According to LDA, hexagonal titanium diboride has a volume of 8.2 Å³ per atom. In the lab, TiB2 (P6/mmm) shows a volume of 8.59 Å³/atom (diffraction).